Computed values

ordered CsNa0.5Li0.5MnTe2 [C222] by hybrid DFT (HSE06) (remark: not the ground state) → magnetization M 1.0 μ_B/atom
γ-Y2Si2O7 [P21/c], interstitial O by hybrid DFT (HSE06) → transition level ε(+/2+) measured from the VBM 0.62 eV, transition level ε(+/2+) measured down from the CBM 6.10 eV, transition level ε(0/+) measured from the VBM 0.98 eV, transition level ε(0/+) measured down from the CBM 5.74 eV, transition level ε(2-/0) measured from the VBM 2.90 eV, transition level ε(2-/0) measured down from the CBM 3.82 eV
PdB2O4 [I-42d] by GW (G₀W₀@r²SCAN) → calculated direct gap E_g^dir 3.45 eV, Z_VBM 0.76, quasiparticle weight at the conduction band minimum 0.75, calculated band gap in the presence of spin-orbit coupling 3.39 eV, calculated minimum vertical band gap in the presence of SOC 3.44 eV
CuNi3 [Pmm2], Pt on the Ni site (site 1 of 3), 1 in 24 by DFT (r2SCAN) → ΔE_sub -0.4 eV
melt-quenched amorphous Ge7Te38S55 by r²SCAN+rVV10 (remark: a learned potential made the glass) → constant-volume specific heat (harmonic approximation, 100 K) 0.225 J/g·K, constant-volume specific heat (harmonic approximation, 150 K) 0.271 J/g·K, constant-volume specific heat (harmonic approximation, 200 K) 0.297 J/g·K, constant-volume specific heat (harmonic approximation, 250 K) 0.313 J/g·K, constant-volume specific heat (harmonic approximation, 300 K) 0.323 J/g·K, constant-volume specific heat (harmonic approximation, 400 K) 0.334 J/g·K
rutile GeO2 by G0W0 with the Wannier-Mott model (from r²SCAN) (remark: with the binding by the Wannier-Mott model) → calculated G0W0+BSE optical gap 4.21 eV, G0W0-BSE energy of the first direct exciton 4.21 eV; vs experimental value: band gap 4.68 eV (rutile)
CaN2Br2 [C2/m] by r²SCAN+rVV10 → energy above the convex hull 9 meV atom⁻¹, cohesive energy 4.34 eV per atom, crystal density 2.64 g/cm^3
FeCuPb2Sr2O6 [Pmc2_1] by r²SCAN+U → VB1–VB2 splitting in the spin channel of the VBM 0.59 eV
CsK2LiBr4 [Cmcm] by r²SCAN+rVV10 → electron DOS effective mass 0.39 m0, conduction band effective density of states N_c at 300 K 6.1e+18 per cm³, gap to the next-higher conduction band 0.64 eV, effective hole mass 4.6 m0, hole DOS mass m_dh 7.3 m0, 300 K effective density of valence-band states N_V 4.9e+20 per cm³
AuLa2 [Pnma] by DFT (r2SCAN) → C44 18.8 GPa, C55 11.3 GPa, C66 21.6 GPa
In2AlP3 [I-4m2], (001) surface, ending in half a plane of In over P and Al, from the bulk band edges by hybrid DFT (HSE06) → surface ionization potential 5.2 eV
NbAs [P4/nmm] by DFT (r2SCAN) → calculated band-gap energy 0.0 eV; vs experimental value: NbAs (I41md): band gap 0 eV (a metal, no gap)